{"compound": "B1 ZrN", "observed": "Poisson's ratio 0.26, Debye temperature 515 K (B1, calorimetric, computed per mole of metal atoms, not per mole of all atoms, low-temperature specific heat)", "method": "vdW-DF3-opt2", "Voigt-Reuss-Hill Poisson ratio ν_VRH": 0.254, "isotropic aggregate VP [km s⁻¹]": 7.988, "polycrystalline shear wave velocity [km s⁻¹]": 4.588, "Debye temperature ΘD from the average sound velocity [K]": 663.1}
{"compound": "RbCuCl₄", "space_group": "P2₁/c, No. 14", "method": "r²SCAN+rVV10", "hull distance [meV per atom]": 35, "cohesion energy [eV/atom]": 2.91, "ρ [g/cm^3]": 3.02}
{"compound": "Rb₂Cu₃NpF₁₂", "space_group": "C2, No. 5", "method": "r²SCAN+U+rVV10", "total magnetic moment per atom [μB/atom]": 0.00}
{"compound": "Y₂Rh₂In₃", "space_group": "C2/m, No. 12", "method": "r²SCAN", "principal component of the electric field gradient at the yttrium site [×10²¹ V/m²]": -6.09, "ηQ(Y)": 0.37, "principal component of the electric field gradient at the rhodium site [×10²¹ V/m²]": 6.67, "ηQ(Rh)": 0.33}
{"compound": "spinel Y₂ZnSe₄", "system": "v_Y center, at the chemical potential limit most favorable to the defect", "method": "r²SCAN+rVV10 with HSE06 band edges", "remark": "further charges may be stable", "formation energy with the Fermi level at midgap [eV]": 2.92}
{"compound": "chalcopyrite AgGaSe₂", "system": "at a pressure of 6 GPa", "method": "GGA-PBEsol", "minimum optical phonon frequency ω_min at the Γ point (imaginary modes negative) [cm-1]": -27.74}
{"compound": "(010) K₂HSBr surface", "space_group": "P2₁/m, No. 11", "system": "7.2 Å slab", "method": "GGA-PBEsol", "surface ionization energy [eV]": 4.80}
{"compound": "ordered Cd₀.₇₅Hg₀.₂₅Se", "space_group": "Pm, No. 6", "system": "ε_biax = -3.6% in the (100) plane", "method": "Stillinger-Weber (force field)", "energy relative to the unstrained structure [meV per atom]": 25.59, "mean in-plane stress (negative in compression) [GPa]": -4.272}
{"compound": "MnGe2F6", "space_group": "P21/c", "method": "r²SCAN+U", "shear modulus μ [GPa]": 9.9, "E [GPa]": 24.2, "Poisson's ratio ν": 0.22, "ρ [g/cm^3]": 3.50, "incompressibility K [GPa]": 9.8, "universal anisotropy factor AU": 4.2}
{"compound": "Sr₂ZnBi₂", "space_group": "Ibam, No. 72", "method": "r²SCAN+rVV10", "optical dielectric constant (real part, 633 nm)": 17, "ε2 at 633 nm": 13}
{"compound": "Y₃ZrIn₄", "space_group": "P4/mmm, No. 123", "method": "r²SCAN", "remark": "elastically unstable", "single-crystal elastic constant C11 [GPa]": 56.7, "single-crystal elastic constant C12 [GPa]": 88.4, "single-crystal elastic constant C13 [GPa]": 57.9, "single-crystal elastic constant C33 [GPa]": 86.1, "single-crystal elastic constant C44 [GPa]": 47.6, "single-crystal elastic constant C66 [GPa]": 49.4}
{"compound": "Y₄AuSe₂S", "space_group": "P2/m, No. 10", "method": "r²SCAN", "density of states at the Fermi level with spin-orbit coupling [per eV per atom]": 0.50}
{"compound": "Ba₂Zn₃Si", "space_group": "Cm, No. 8", "method": "r²SCAN", "bulk elastic modulus [GPa]": 36}
{"compound": "UB2", "space_group": "P6/mmm", "system": "(10-10) surface", "observed": "UB2 (P6/mmm): work function 3.3 eV (extrapolated to 0 K from linear high-temperature dependence)", "method": "r²SCAN", "work function φ [eV]": 2.64}
{"compound": "Rb₃K₂AgBiSb", "space_group": "R3m, No. 160", "method": "PET-OMAD-S+D3(BJ) (machine-learned potential)", "cell volume per atom [A^3/atom]": 35.8}
{"compound": "AgCuZnGeS₄", "space_group": "I4̄, No. 82", "method": "PET-MAD-S 1.6 (machine-learned potential)", "GH [GPa]": 24.08, "Young's modulus E in the Hill approximation [GPa]": 64.77, "single-crystal elastic constant C11 [GPa]": 87.31, "single-crystal elastic constant C12 [GPa]": 60.18, "single-crystal elastic constant C13 [GPa]": 59.25, "single-crystal elastic constant C33 [GPa]": 93.60}